First-principles data

Q: What does r²SCAN give for the (20-21) surface of Al4SiC4 (P63mc) (remark: may be polar)?
A: The γ_surf is 2.07 J m-2.

Q: What does HSE give for trirutile manganese(II) antimonate (remark: not the ground state)?
A: The magnetic moment per atom is 0.56 μ_B/atom.
Experimentally, MnSb2O6 (trigonal chiral layered, P321) has a saturation moment per atom of 0.5444 μB (powder, in a saturating field, 2.4 K, pulsed-field magnetisation).

Task: estimate the r2SCAN with HSE06 band edges result for nitrogen-site oxygen in LiBeN (P21/c, #14) (growth conditions giving the lowest defect formation energy).
Answer: formation energy for E_F in the middle of the band gap -0.01 eV

Q: What does HISS give for a neutral Ge vacancy (site 1 of 6) in Sn4Ge3 (P1) (28-atom cell) (remark: doubtful: a label or description may not fit the structure that was computed)?
A: The density of states within about 0.4 eV of the Fermi energy is 0.185 states/eV per atom.

Q: What does r2SCAN+DMFT at 600 K with a fixed double counting, paramagnetic give for MnCoB3 (Cmcm, #63)?
A: The charge gap of the paramagnetic DMFT solution is 0.0 eV, the maximum root-mean-square z component of the instantaneous local moment in DMFT is 2.26 Bohr magnetons and the local magnetic moment at long times in dynamical mean-field theory is 1.41 Bohr magnetons.

Q: What does GGA-PBEsol give for In3Ga2P3As2 (Imm2)?
A: The lowest optical-branch frequency at the BZ center (negative for an imaginary mode) is 48.31 cm⁻¹.

Task: estimate the HSE result for Zn2(O2)F4 (C2/m, #12).
Answer: magnitude of the largest O magnetic moment within atomic spheres 0.56 Bohr magnetons

Q: What does r²SCAN give for Ti2NbMo (Cmcm)?
A: The partial DOS of Ti 3d states at E_F per eV and Ti atom is 1.24, the partial DOS of Nb 4d states at E_F per eV and Nb atom is 0.90 and the partial DOS of Mo 4d states at E_F per eV and Mo atom is 0.53.

Task: estimate the r2SCAN+rVV10 result for TlAg2RuCl6 (R-3, #148).
Answer: mean atoms-in-molecules (AIM) basin volume for Tl 31.6 Å³, mean atoms-in-molecules (AIM) basin volume for Ag 18.8 Å³, mean atoms-in-molecules (AIM) basin volume for Ru 13.3 Å³ and mean atoms-in-molecules (AIM) basin volume for Cl 27.8 Å³

Q: What does r²SCAN give for a neutral H vacancy in HoH2 (Fm-3m) (H-rich)?
A: The formation enthalpy is 1.56 eV.

Task: estimate the HSE06+BSE result for CsRbLi2Br4 (Amm2).
Answer: binding energy of the first direct exciton 0.834 eV, lowest bright exciton energy 4.716 eV and 589 nm refractive index with excitonic contributions included 1.834

Q: What does r2SCAN with spin-orbit coupling give for calcium wolframate (I41/a, #88) (at the r2SCAN geometry)?
A: The calculated band gap is 4.56 eV.

Task: estimate the r²SCAN result for BaPd2Si (Pmmn, #59).
Answer: optical reflectivity R at 450 nm 36 %, optical reflectivity R at 550 nm 52 %, optical reflectivity R at 633 nm 57 % and optical reflectivity R at 650 nm 58 %

Q: What does r²SCAN give for La2YPd4Sn3 (P-4m2)?
A: The resistivity–mean free path product along the worst axis is 46.3 ×10⁻¹⁶ Ω m².

Task: estimate the r2SCAN+rVV10 result for Zr2Fe3Al (0001) (P63/mmc, #194).
Answer: γ_surf 2.50 J m-2

Q: What does r²SCAN give for Cr3Ge (111) (P4/mmm, #123)?
A: The γ_surf is 1.35 J m-2.

Q: What does B3PW91 give for HgGa4Sb4Te (R3m, #160) (-1% [11-20] uniaxial strain) (remark: doubtful: differences from other cells or methods may come from unequal k-meshes, smearings or other settings)?
A: The calculated minimum vertical band gap is 0.745 eV.

Task: estimate the r²SCAN result for TmWO4Cl (P-1) (remark: 4f levels left out).
Answer: distance to the convex hull 0.0 meV/atom, density 6.36 g/cc and SOC-corrected formation energy -2.843 eV per atom

Q: What does DD-r2SCANH with spin-orbit coupling give for ordered Mg0.5Zn0.5GeAs0.5P1.5 (P1, #1)?
A: The calculated band gap is 1.83 eV.

Task: estimate the r2SCAN+U result for Li2VBr4 (Cmmm).
Answer: √⟨u_a²⟩ of Br at 298 K 0.127 Å, √⟨u_b²⟩ of Br at 298 K 0.124 Å and u_rms,∥c(Br, 298 K) 0.121 Å

Task: estimate the r²SCAN result for Zn2BeO3 (100) (Cmc21, #36).
Answer: γ_surf 1.24 J m-2

Q: What does r2SCAN+rVV10 give for SnS2(0001) (P-3m1) on a ZnS(111)A (F-43m) substrate?
A: The work per unit area to separate the interface into two free surfaces is 0.43 J m-2, the shortest nearest-neighbour distance across the interface is 2.62 Å and the interface dipole (ID) is -0.04 eV.

Q: What does r2SCAN + spin-orbit coupling give for p-type carriers in MgTiRhAl (F-43m, #216) (remark: The undoped crystal's own electrons and holes change the coefficient by 10 μV/K or more up to 10¹⁸ per cm³ at 600 K and up to 10¹⁹ at 900 K, and the second set's often at heavier doping and lower temperature too. Those values hang on the gap, and on giving electrons and holes the same relaxation time. HSE06 gives these bands a gap of 1.11 eV)?
A: The largest ratio of power factor to scattering time at 300 K is 69 ×10¹⁰ W/(m K² s), the largest ratio of power factor to scattering time at 600 K is 120 ×10¹⁰ W/(m K² s) and the largest ratio of power factor to scattering time at 900 K is 140 ×10¹⁰ W/(m K² s).

Q: What does r²SCAN give for ScBiO3 (Cc) (-1.5% biaxial strain in the (100) plane)?
A: The volume is 13.5 Å³/atom.
Experimentally, unstrained ScBiO3 (C2) has a volume of 13.73 Å³/atom (diffraction).